First-principles data

Bi2GeO5 in Cmc21, Pb on Bi's site, in the growth that favours it most by r2SCAN with HSE06 band edges (remark: further charges may be stable) → E_f(q = +1, E_F = E_VBM) -0.01 eV, E_f(q = -1, E_F = E_VBM) 2.32 eV
F6RbRuTl2 in Pmmn by r2SCAN meta-GGA → formation energy from the elements -2.16 eV/atom
AgGaMg2S4 in Pmn21, temperature: 600, bands: hse06, carriers: holes, doping: 19 by strained cells' stresses (r2SCAN+rVV10) → longitudinal elastic modulus (AMSET input) 92 GPa
MgPd4Sn in C2/m by r2SCAN meta-GGA → bare Drude plasma energy 6.23 eV, minimum unscreened ħω_p over polarizations 5.35 eV, −Re(ε)/Im(ε) at a wavelength of 633 nm 0.65, solar absorptance of an opaque sample 32 %, T_vis of a 10 nm film 38 %, bandwidth of hyperbolic dispersion 0.00 eV
MnPd5P in P4/mmm by r2SCAN meta-GGA → interband imaginary permittivity ε″ at 0.5 eV 19, interband imaginary permittivity ε″ at 0.75 eV 24, interband imaginary permittivity ε″ at 1 eV 27, interband imaginary permittivity ε″ at 1.25 eV 29, interband imaginary permittivity ε″ at 1.5 eV 28, interband imaginary permittivity ε″ at 2 eV 26
MgS4Zn3 in Pm by GW (G0W0 from r2SCAN) → calculated lowest direct bandgap 4.01 eV, VBM quasiparticle weight Z 0.78, QP renormalization factor Z_CBM 0.82, calculated energy gap including spin-orbit interaction 3.99 eV, calculated E_g^dir (with SOC) 3.99 eV [lab value: Zn0.75Mg0.25S (alloy, P63mc): band gap = 3.95 eV (film, 300 K, optical transmission)]
Fe3O4 in Imma by HSE06 hybrid DFT → size of the largest magnetic moment inside any iron atomic sphere 4.00 μ_B [lab value: Fe3O4 (Fd-3m): ordered moment = 4 μB (powder, for Fe, 298 K, A (tetrahedral) site, room temperature uncertain)]
BaF6Os(11-20) surface in R-3, 3.7 Å thick film by r2SCAN+D3(BJ)-ATM → calculated bandgap 0.82 eV